Calculated properties

Mg$_{0.9375}$Cd$_{0.0625}$S/cadmium selenide heterostructure on InP(001) by HSE06 with spin–orbit coupling → electron barrier from the first layer into the second -1.454 eV, hole barrier from the first layer into the second -1.263 eV, theoretical first layer's gap 4.022 eV, theoretical second layer's gap 1.304 eV
As in P-3m1 by hybrid DFT (HSE06) → theoretical band gap 0.00 eV [measured: As (Cmce): band gap = 0.29 eV (quoted from a scanning tunnelling study)]
NiAs-type PtSn in P6$_3$/mmc, #194, +1.6% biaxial strain in (11-20), no Poisson relaxation by hybrid DFT (HSE06) (remark: without LO-TO splitting) → top optical phonon 175 cm⁻¹
LaPdAg$_2$ in R3m, #160 by r²SCAN+D3(BJ)-ATM → volume 22.1 Å³ per atom
LaPd$_8$Al$_4$ in I4/mmm, #139 by DFT (r2SCAN) → colour CIELAB (L*) 80, colour CIELAB (a*) 3, colour CIELAB (b*) 5, colour CIELAB (C*) 6
ordered CdTe$_{0.5}$S$_{0.5}$ in R3m, #160 by r²SCAN+rVV10 → bulk modulus 50 GPa
orthorhombic ZnSiN$_2$, N self-interstitial by hybrid DFT (HSE06) (remark: further charges may be stable) → transition level above valence band (+3/+2) 0.06 eV, transition level below conduction band (+3/+2) 4.77 eV, transition level above valence band (+2/+1) 0.73 eV, transition level below conduction band (+2/+1) 4.11 eV, transition level above valence band (+1/0) 2.05 eV, transition level below conduction band (+1/0) 2.79 eV
CO$_2$ in C2/c, #15, P = 1.5 GPa by revM11 → theoretical smallest direct gap 13.82 eV
KLaZnS$_3$ in Pnma, #62 by DFT (r2SCAN) → energy above hull 16 meV/atom, cohesive energy 4.30 eV/atom, density 3.86 g/cm³
Pt5Ge in C2/m by DFT (r2SCAN) → bulk modulus 237 GPa
LuAlO$_3$ perovskite, holes by r²SCAN with spin–orbit coupling (remark: The holes are so heavy that they may hop rather than move in bands, which the calculation assumes) → Seebeck coefficient at 300 K (doping 1e+18 per cm³) 764 μV/K, Seebeck coefficient at 300 K (doping 1e+19 per cm³) 566 μV/K, Seebeck coefficient at 300 K (doping 1e+20 per cm³) 372 μV/K, Seebeck coefficient at 300 K (doping 1e+21 per cm³) 196 μV/K
Ca$_5$Al$_2$As$_6$ in Pbam, #55 by DFT (r2SCAN) → field gradient Vzz (Al) 2.00 ×10²¹ V/m², field gradient's asymmetry (Al) 0.11, quadrupole coupling size (Al) 7.10 MHz, highest NQR line (Al) 2.13 MHz
Cs$_2$LiPO$_4$ in Cmc2$_1$, #36 by DFT (r2SCAN) (remark: signs depend on the cell's orientation) → piezoelectric stress coefficient (e15) 0.01 C/m², piezoelectric stress coefficient (e24) 0.04 C/m², piezoelectric stress coefficient (e31) -0.07 C/m², piezoelectric stress coefficient (e32) -0.04 C/m², piezoelectric stress coefficient (e33) -0.04 C/m²
C$_{13}$H$_{14}$BN$_3$O in P1, #1 by r²SCAN+rVV10 → energy above hull 272 meV/atom, cohesive energy 4.97 eV/atom, density 1.29 g/cm³
Al$_3$O$_3$N in R-3m, #166, N monovacancy by DD-RSH-CAM (remark: further charges may be stable) → transition level above valence band (+3/+2) 2.12 eV, transition level below conduction band (+3/+2) 5.19 eV, transition level above valence band (+2/+1) 2.60 eV, transition level below conduction band (+2/+1) 4.72 eV, transition level above valence band (+1/0) 6.12 eV, transition level below conduction band (+1/0) 1.19 eV
SrMg2(PO4)2 in P-3, at 300 K by DFT (r2SCAN) → median free path (heat carriers) 5.1 nm, median speed (heat carriers) 2.8 km/s, median lifetime (heat carriers) 2.0 ps